When K₂LaTi₂OsO₉ in P3̄m1, No. 164 is calculated with r2SCAN+U, the volume is 12.0 Å3/atom. When La₂AlTe in Cmcm, No. 63 is calculated with r2SCAN+rVV10, the volume is 32.1 Å3/atom. When Ca3Al2Sn3 in Pnma is calculated with DFT (r2SCAN), the volume is 26.9 Å3/atom. We ran DFT (r2SCAN) on BaAu(HF₂)F₄ in P1̄, No. 2 and found that its volume is 15.0 Å3/atom. We ran revTPSS on KNi₂Se₂ in I4/mmm, No. 139 and found that its volume is 19.7 Å3/atom. When KNi2Se2 (I4/mmm) is measured, the volume is 20.49 Å³/atom (diffraction). We ran r2SCAN+rVV10 on Ba₂CaGa₂As₄ in C2/m, No. 12 and found that its volume is 26.7 Å3/atom. When ZnNiAu₂O₆ in C2/c, No. 15 is calculated with r2SCAN+U, the volume is 11.6 Å3/atom. When a random mixed crystal of Y₅.₃₃₃Sc₀.₆₆₇WO₁₂ in R3̄, No. 148 is calculated with DFT (r2SCAN), the volume is 13.3 Å3/atom. We ran HSE06+D3 on BiN₂F₅ in Immm, No. 71 (under biaxial strain of +3% in the (100) plane) and found that its volume is 19.5 Å3/atom. We ran DFT (r2SCAN) on Mn₃RhSe₆ in R3, No. 146 and found that its volume is 20.5 Å3/atom. We ran rVV10 on magnesium boron nitride (Mg₃BN₃) in P4/mmm, No. 123 (under biaxial strain of -3% in the (001) plane) and found that its volume is 10.4 Å3/atom. Experiment gives unstrained Mg3BN3 (P63/mmc) a volume of 12.46 Å³/atom (diffraction). When GeSiO₄ in Cmmm, No. 65 is calculated with rigid-ion Morse (force field), the volume is 8.9 Å3/atom. When Ni₂Cu₄Al₉ in P3̄m1, No. 164 (pressurized to 20 GPa) is calculated with MS-PBEl, the volume is 12.6 Å3/atom. We ran r2SCAN+U+rVV10 on Li₂Ni₄O₅ in P6₃mc, No. 186 and found that its volume is 8.7 Å3/atom. When Sr5PtC2S2 in C2/m is calculated with DFT (r2SCAN), the volume is 28.2 Å3/atom. When SrLa2SnN in P4/mmm is calculated with r2SCAN+rVV10, the volume is 26.8 Å3/atom. When Bi4As2S3 in P-3m1 is calculated with r2SCAN+rVV10, the volume is 27.1 Å3/atom. We ran r2SCAN+U on Na2CdMoF8 in C2/m and found that its volume is 14.5 Å3/atom. When GaCrTe₃ in Pnma, No. 62 is calculated with r2SCAN+rVV10, the volume is 29.6 Å3/atom. We ran DFT (r2SCAN) on Mg₅Ag₃In in P6₃/mcm, No. 193 and found that its volume is 19.7 Å3/atom. We ran HSE06+D3 on SnS2 in R-3m and found that its volume is 22.0 Å3/atom. When RbKZn₂Cl₆ in C2/c, No. 15 is calculated with r2SCAN+rVV10, the volume is 31.8 Å3/atom. We ran DFT (r2SCAN) on CrMn2Ni in Fm-3m (remark: doubtful) and found that its volume is 12.8 Å3/atom. When Hf₂MnRh in P4/mmm, No. 123 is calculated with r2SCAN-L, the volume is 16.4 Å3/atom.